Simulation summary

Calculations on RuOsB₂ (P-6m2, No. 187) (element: Ru) with PBEsol, harmonic yield a PBEsol first phonon gap edge ratio (upper/lower, 1 if gapless) of 1.63, a ZPE (PBEsol) of 73.0 meV per atom, a S_vib (298 K, PBEsol) of 67.6 J/(mol K), a phonon band centre of the Ru sublattice (DFT-PBEsol) of 244 1/cm, a Ru-sublattice mean force constant with the PBEsol functional of 392 N/m and a Ru RMS thermal displacement per Cartesian direction at 0 K from PBEsol of 0.0276 angstrom.
Calculations on Zr2BN (Cmcm) with r2SCAN+rVV10, quasi-harmonic to first order, at constant pressure yield a r2SCAN isobaric heat capacity at 300 K of 78.0 J/(mol K).
Calculations on BaScGeH (P-6m2, No. 187) with PET-OMAD-S (machine-learned potential) yield a standard entropy at 298.15 K of 119.92 J/(mol K).
In experiments on Os (P63/mmc), the standard entropy is 32.6 J/(mol K) (hcp, 298 K). With PBEsol, we obtain for osmium (Os) (P6₃/mmc, No. 194) a standard entropy at 298.15 K of 31.89 J/(mol K).
With PET-MAD, harmonic, at constant volume, on a structure that the potential relaxed and DFT didn't, we obtain for Zr₃ICl₂ (C2/m, No. 12) a harmonic heat capacity at 298 K by a learned potential of 141.0 J/(mol K).
With PET-OMAD-S (machine-learned potential), we obtain for Heusler ScCu₂Ga a min. optical phonon freq. at Γ (imag. as negative) of 120.2 1/cm, an average linear thermal expansion coefficient at 300 K of 18.20 10⁻⁶/K, a Grüneisen constant γ at 300 K of 2.139, an isobaric heat capacity at 300 K of 98.00 J/(mol K) and a standard entropy at 298.15 K of 144.88 J/(mol K).
With a learned potential, harmonic, on a structure that the potential relaxed and DFT didn't, we obtain for YBC (C2/m, No. 12) a MLIP ratio of the top to the bottom of the first phonon gap (1 if gapless) of 1.37, a ZPE (MLIP) of 83.6 meV per atom and a vibrational entropy at 298 K from a machine-learning potential of 52.2 J/(mol K).
Calculations on YNiC (P4₂/mmc, No. 131) with PBEsol, harmonic, at constant volume yield a harmonic Cv(298 K) from PBEsol of 59.7 J/(mol K).
Calculations on Si₂O₃(OH)₂ (C2, No. 5) with r2SCAN+rVV10, harmonic yield a high-to-low edge ratio of the lowest-lying vibrational band gap at the r2SCAN level (1 if no gap opens) of 1.07, a zero-point energy (r2SCAN) of 146.0 meV per atom and a vib. entropy (298 K, r2SCAN) of 118.8 J/(mol K).
Measurements on BaTe (Fm-3m) find a standard entropy of 99.6 J/(mol K) (298 K). With PBEsol, we obtain for rocksalt barium monotelluride (BaTe) (Fm-3m, No. 225) an average linear thermal expansion coefficient at 300 K of 14.83 10⁻⁶/K, a Grüneisen constant γ at 300 K of 1.464, an isobaric heat capacity at 300 K of 50.18 J/(mol K) and a standard entropy at 298.15 K of 100.24 J/(mol K).
With PBEsol, harmonic, we obtain for CaMgZr2N4 (R-3m) a PBEsol first phonon gap edge ratio (upper/lower, 1 if gapless) of 1, a ZPE (PBEsol) of 64.7 meV per atom and a S_vib (298 K, PBEsol) of 141.6 J/(mol K).
In experiments on LaP (Fm-3m) at ambient pressure, the heat capacity is 44.36 J/(mol K) (single crystal, 300 K, relaxation calorimetry). With PET-OMAD-S (machine-learned potential), we obtain for rock-salt LaP (Fm-3m) (at 8 GPa) an average linear thermal expansion coefficient at 300 K of 14.97 10⁻⁶/K, a Grüneisen constant γ at 300 K of 2.624, an isobaric heat capacity at 300 K of 48.90 J/(mol K) and a standard entropy at 298.15 K of 69.96 J/(mol K).
With PET-OMAD-S (machine-learned potential), we obtain for Heusler LuPd₂In a min. optical phonon freq. at Γ (imag. as negative) of 81.74 1/cm, an average linear thermal expansion coefficient at 300 K of 16.57 10⁻⁶/K, a Grüneisen constant γ at 300 K of 2.554, an isobaric heat capacity at 300 K of 101.44 J/(mol K) and a standard entropy at 298.15 K of 180.96 J/(mol K).
With r2SCAN, harmonic, at constant volume, we obtain for Hf₂RuPdSn₂ (P-4m2, No. 115) (element: Sn) a Cv (r2SCAN, harmonic, T = 298 K) of 144.6 J/(mol K).
Calculations on CaPt₃As (P4/nmm, No. 129) (element: Pt) with a learned potential, harmonic, on a structure that the potential relaxed and DFT didn't yield a MLIP ratio of the top to the bottom of the first phonon gap (1 if gapless) of 1.29, a ZPE (MLIP) of 26.4 meV per atom, a vibrational entropy at 298 K from a machine-learning potential of 192.5 J/(mol K), a centroid of the Pt partial VDOS from a machine-learned force field (MLFF) of 109 1/cm and a 1D u_rms (Pt, 298 K, ML potential) of 0.077 angstrom.
Calculations on PrPdP (P63/mmc) with PBEsol, quasi-harmonic to first order, at constant pressure, with the electrons' part, if any yield a constant-pressure heat capacity at 300 K calculated with PBEsol of 72.3 J/(mol K).